Compound  Symmetry  System  Functional  Remark  Result  measured
Ta4Nb2C3P3  C2/c  -  r2SCAN meta-GGA  -  electrons per atom (filled shells, P 3p) 3.7; band centre from the Fermi level (filled shells, P 3p) -4.58 eV  -
(001) orthorhombic Ga2 Pt1 Sc1 surface  Cmcm  Ga termination above ScPt  r2SCAN meta-GGA  -  work function 4.30 eV  -
(110) cubic Br6 Cs2 Tc1 surface  Fm3̄m  3.7 Å film  r2SCAN meta-GGA  -  density of states within about 0.2 eV of the Fermi level 1.807 states/eV per atom  -
cubic Cr1 Fe1 Nb1 V1  F4̄3m  -  r2SCAN meta-GGA  -  permittivity at 633 nm (ε1) 0.82; permittivity at 633 nm (ε2) 27  -
monoclinic Au4 Mn2 Pd3  C2/m  -  r2SCAN meta-GGA  -  mean Bader charge (Mn) 0.98 e; mean Bader charge (Pd) -0.21 e; mean Bader charge (Au) -0.33 e  -
STO (SrTiO₃)  -  Li diffusing interstitially, tetragonal, q = +1  RPA+ on r2SCAN's orbitals  this method missed its lab check  migration barrier (in all three dimensions) 0.73 eV  -
inverse perovskite Tb₃InN  -  -  r2SCAN meta-GGA  -  bulk modulus 93 GPa  -
cubic Co2 Ga1 Nb1  Fm3̄m  -  r2SCAN meta-GGA  -  net magnetic moment 0.50 μB/atom  saturation moment per atom 0.3475 μB